DFT results

r2SCAN meta-GGA gives La$_2$Ni$_5$Si$_3$ [Ibam, #72] a 450 nm reflectance of 44 %, a 550 nm reflectance of 50 %, a 633 nm reflectance of 56 % and a 650 nm reflectance of 56 %. DFT (PBEsol) predicts that FeCo$_3$Pd$_2$ [P2/m, #10] (with the lattice vectors of FeCo$_3$Ni$_2$) has a lowest zone-centre optic mode frequency (negative when imaginary) of 111.1 cm⁻¹. DFT (PBEsol) predicts that ZrTiS2 [Pmma] has a mean atomic volume of 16 Å3/atom. r2SCAN+rVV10 gives C8H17NO2 [P21] a m$_e$* of 4.10 m_0. r2SCAN meta-GGA predicts that Y$_3$GaTe$_2$ [Immm, #71] has a bulk modulus K of 60 GPa. DFT (PBEsol) predicts that Ca3ScAu4 [P4/mmm] has a formation energy per atom of -0.8 eV/atom. r2SCAN with spin–orbit coupling gives positive charge carriers (holes) in BaCa$_2$Te$_3$ [P-3m1, #164] a Seebeck coefficient α for a doping density of 1e+18/cm³ at 900 K of 599 μV K⁻¹, a Seebeck coefficient α for a doping density of 1e+19/cm³ at 900 K of 402 μV K⁻¹, a Seebeck coefficient α for a doping density of 1e+20/cm³ at 900 K of 213 μV K⁻¹ and a Seebeck coefficient α for a doping density of 1e+21/cm³ at 900 K of 64 μV K⁻¹. WC gives Ba$_2$ScBiO$_6$ [Fm-3m, #225] a calculated energy band gap of 1.9 eV. r2SCAN meta-GGA gives Cs3(BH4)(B12H12) [P23] a max. electronic part of the linear EO coefficient r of 0.02 pm/V and a refractive index (RI) of 1.541. r2SCAN meta-GGA predicts that BeMg$_3$S$_4$ [I-42m, #121] has a m$_e$* of 0.43 m_0. r2SCAN meta-GGA gives Ba$_2$WO$_3$F$_4$ [Cc, #9] a mean atomic volume of 16 Å3/atom. In experiments on it, the volume is 15.59 Å³/atom (diffraction). r2SCAN meta-GGA gives MgPdAs [F-43m] a Drude plasma frequency of 6.01 eV, a square root of the mean-square Fermi velocity of 7.47 ×10⁵ m/s and a ρλ of 10.7 ×10⁻¹⁶ Ω m². r2SCAN meta-GGA predicts that the hafnium oxysulfide (1 1 1) surface [P2$_1$3, #198] (top layer 3 S, then 3 Hf, from the bulk band edges) has a CBM depth below vacuum of 4.0 eV. SCAN gives NiB [Pnma] a DOS near E$_F$ (about ±0.2 eV) of 0.357 states/eV per atom and a ΔE (vs. Cmcm phase) of 9.28 meV per atom. r2SCAN meta-GGA predicts that CsNpV$_2$O$_8$ [C2/m, #12] has an unsigned on-site spin magnetic moment (Np, w/ SOC) of 1.64 μB and a net spin magnetic moment including spin–orbit interaction of 1.87 μB per formula unit. r2SCAN+rVV10 gives CsDyCdSe$_3$ [Cmcm, #63] a mean Cs Bader volume of 37.9 Å^3, a mean Dy Bader volume of 16.6 Å^3, a mean Cd Bader volume of 19.8 Å^3 and a mean Se Bader volume of 37.1 Å^3.